Calculated properties

1. alpha-cristobalite SiO2 (space group P41212): HSE calculated least direct gap 7.52 eV [measured: SiO2 (P42/mnm): optical gap = 8.75 eV (single crystal, 290 K, optical absorption threshold)]
2. WMo$_{3}$Se$_{4}$S$_{4}$ (space group No. 187): r2SCAN+rVV10 shifted to the HSE06 gap refractive index at long wavelengths 3.56, electronic permittivity 12.6, refractive index at 589 nm 4.46, birefringence at long wavelengths 0.771, birefringence at 589 nm 1.547, onset of direct absorption at 1 per μm 1.81 eV
3. C15 ZrFe2 (space group Fd-3m): revPBE+D3 isotropic shear modulus 77.6 GPa, isotropic Young's modulus 202 GPa, isotropic Poisson's ratio 0.299, elastic constant C11 247 GPa, elastic constant C12 127 GPa, elastic constant C13 127 GPa [measured: shear modulus = 73.9 GPa (polycrystal, sound velocities), Young's modulus = 186 GPa (polycrystal, sound velocities), Poisson's ratio = 0.26 (polycrystal, derived from the sound-velocity E and G of Okada et al.)]
4. palmierite-type Ba$_{3}$V$_{2}$O$_{8}$, hole transport: HSE06 + spin-orbit coupling Seebeck coefficient at 900 K (doping 1e+18 per cm³) 852 μV/K, Seebeck coefficient at 900 K (doping 1e+19 per cm³) 654 μV/K, Seebeck coefficient at 900 K (doping 1e+20 per cm³) 456 μV/K, Seebeck coefficient at 900 K (doping 1e+21 per cm³) 260 μV/K
5. NbMnP (space group No. 62), j: 0.38, double counting: fixed, bands: r2scan, kelvin: 600: r2SCAN+DMFT at 600 K with J = 0.38 eV and a fixed double counting magnetic ions' share of the states at the poorer edge of the gap by DMFT, taken as 0 if there is no gap or a wide band sets it 0.00 %
6. K5US5 (space group C2/m): r2SCAN+rVV10 energy above hull 42 meV/atom, cohesive energy 3.86 eV/atom, density 2.93 g/cm³, formation energy with spin-orbit coupling -1.501 eV/atom
7. BaPd(PO$_{4}$)$_{2}$ (space group No. 12), at a temperature of 300 K: r²SCAN cubic forces at classical thermal displacements percent of harmonic 14
8. AgCNH$_{2}$S$_{2}$ (space group No. 122): r²SCAN electron density of states mass 1.2 m_e, effective density of conduction states at 300 K 3.3e+19 per cm³, distance to the next conduction band 0.35 eV, hole mass 2.8 m_e, hole density of states mass 7.9 m_e, effective density of valence states at 300 K 5.5e+20 per cm³
9. SrAl$_{2}$GeO$_{6}$ (space group No. 15), hole transport: r2SCAN + spin-orbit coupling Seebeck coefficient at 900 K (doping 1e+18 per cm³) 761 μV/K, Seebeck coefficient at 900 K (doping 1e+19 per cm³) 562 μV/K, Seebeck coefficient at 900 K (doping 1e+20 per cm³) 366 μV/K, Seebeck coefficient at 900 K (doping 1e+21 per cm³) 180 μV/K
10. AgAlGeSe$_{4}$ (space group No. 82): r2SCAN and r2SCAN+rVV10 (remark: signs depend on the cell's orientation) electrons' part of the Pockels coefficient (r41) 3.56 pm/V, electrons' part of the Pockels coefficient (r63) 3.65 pm/V, electrons' part of the Pockels coefficient (r51) -0.14 pm/V, electrons' part of the Pockels coefficient (r13) -0.15 pm/V
11. Ni$_{3}$Sn$_{4}$(001) on Ga$_{2}$AsP(001) [zincblende (100)]: r2SCAN+rVV10 with HSE06 band edges (remark: this method failed a lab check: a barrier's change between two metals on one substrate) electron barrier 1.27 eV, hole barrier 0.49 eV
12. Zn$_{2}$SeS (space group No. 115), temperature: 300: Boltzmann equation in PET-MAD, on a structure that the potential relaxed and DFT didn't mean lattice thermal conductivity at 300 K by the Boltzmann equation in a learned potential 20.87 W/(m K), lattice thermal conductivity in its best direction at 300 K by the Boltzmann equation in a learned potential 21.10 W/(m K), lattice thermal conductivity in its worst direction at 300 K by the Boltzmann equation in a learned potential 20.43 W/(m K), ratio of the best direction's lattice thermal conductivity to the worst's at 300 K by the Boltzmann equation in a learned potential 1.03, mean lattice thermal conductivity with one isotope of each element at 300 K by the Boltzmann equation in a learned potential 21.92 W/(m K), mean width of the phonons, as a share of their frequency, at 300 K by the Boltzmann equation in a learned potential 1.31 %
13. Tl$_{2}$MnGeCl$_{6}$ (space group No. 148): r2SCAN+U+rVV10 nearest neighbours (Mn–Cl) 2.51 Å, nearest neighbours (Ge–Cl) 2.62 Å, nearest neighbours (Tl–Cl) 3.20 Å
14. NiOBr (space group No. 129): r2SCAN+U+rVV10 states at the Fermi level per eV per atom of its element (Ni 3d) 0.11, states at the Fermi level per eV per atom of its element (O 2p) 0.26, states at the Fermi level per eV per atom of its element (Br 4p) 0.53
15. Ni3Rh2Pt6 (space group P-1): r²SCAN site moments (Rh) 1.02 μB
16. HfZr$_{2}$NiRh$_{2}$In$_{3}$ (space group No. 38): r²SCAN interband ε2 (0.5 eV) 23, interband ε2 (0.75 eV) 22, interband ε2 (1 eV) 26, interband ε2 (1.25 eV) 31, interband ε2 (1.5 eV) 26, interband ε2 (2 eV) 23